Formula & Symmetry & Case & Functional & Result & experiment \\
\hline
intermetallic ScPt₂Zn & I4/mmm & uniaxial ε_[100] = -2.25%, ε_⊥ = 0 & SCAN+rVV10 & density of electronic states g(E) within roughly 0.2 eV on either side of the Fermi level 0.276 states/eV per atom; mean Fermi velocity ⟨v_F⟩ 8.136 10⁵ m/s; strain energy per atom 7.146 meV per atom; uniaxial stress (+ tensile, − compressive) -6.408 GPa & - \\
ZrTi₂Si₂ (zirconium titanium silicide) & P4/mbm & under uniaxial strain of -3% in the [001] direction & DFT (PBEsol) & density of electronic states g(E) within roughly 0.2 eV on either side of the Fermi level 0.734 states/eV per atom; strain energy per atom 7.862 meV per atom; uniaxial stress (+ tensile, − compressive) -5.490 GPa & - \\
Co₂B (cobalt boride) & P6₃/mmc & - & r2SCAN-L & density of electronic states g(E) within roughly 0.2 eV on either side of the Fermi level 0.709 states/eV per atom; spin polarization P close to the Fermi level -18.82 %; maximum atom-resolved spin moment 1.095 Bohr magnetons & Co2B (I4/mcm): ordered moment 0.764 μB (for Co, saturation magnetization) \\
intermetallic CuPd₂In & Fm3̄m & in the unit cell of HfPd₂In & WC & density of electronic states g(E) within roughly 0.2 eV on either side of the Fermi level 0.460 states/eV per atom; mean Fermi velocity ⟨v_F⟩ 7.428 10⁵ m/s & - \\